Experimental results

| compound | volume of the conventional unit cell [Å³], lab-measured |
|---|---|
| CoAgF5 (C2/c, Z = 4, 293 K, diffraction) | 375.6 |
| VC (Fm-3m, Z = 4, diffraction) | 73.14 |
| Co2GeO4 (spinel, Fd-3m, Z = 8) | 575.4 |
| PrOs4Sb12 (Im-3, Z = 2, X-ray diffraction) | 804.2 |
| TiAg8S6 (Pna21, 60 atoms per cell, diffraction) | 1199 |
| Sr2GaTaO6 (I4/m, Z = 2, 295 K, neutron powder diffraction) | 245.4 |
| HoSO4F (Pnma, 28 atoms per cell, powder X-ray diffraction) | 367 |
| EuSe (Fm-3m, 8 atoms per cell) | 238.3 |
| KMo5O13 (Cmcm, 76 atoms per cell, 293 K, diffraction) | 996 |
| Th3N4 (R-3m, hexagonal axes, Z = 3, diffraction) | 356.2 |
| C11H9N2O2 (P-1, Z = 2, 296 K, diffraction) | 454.7 |
| NaPN2 (I-42d, Z = 4, quoted from Landskron et al.) | 172.5 |
| CaZn11 (I41/amd, Z = 4, quoted from Pearson's crystal database) | 781.8 |
| LiLa2Si2Ge4 (Cmmm, 18 atoms per cell, 293 K, diffraction) | 381.8 |
| K2Pr4Cl9O2 (P21/m, 34 atoms per cell, diffraction) | 856.7 |
| BaPdAs2 (Cmcm, Z = 4, X-ray diffraction) | 370.8 |
| AgBr (NaCl type, Fm-3m, Z = 4, 298 K) | 192.3 |
| KPb2 (C14, P63/mmc, 12 atoms per cell, 298 K, X-ray powder diffraction) | 413.3 |
| C4H4N2O (P-1, 44 atoms per cell, 295 K, diffraction) | 407.7 |
| Ge (Fd-3m, 8 atoms per cell, 298 K) | 181.1 |
| Co2TiO4 (cubic spinel, Fd-3m, 56 atoms per cell, ceramic, as sintered, X-ray diffraction) | 605.5 |
| PbO2 (P42/mnm, 6 atoms per cell, diffraction) | 83.27 |
| Te3SeO8 (P-1, Z = 2, diffraction) | 351.4 |
| Er6Zn23Ge (Fm-3m, Z = 4, single crystal, 295 K, single-crystal XRD) | 2084 |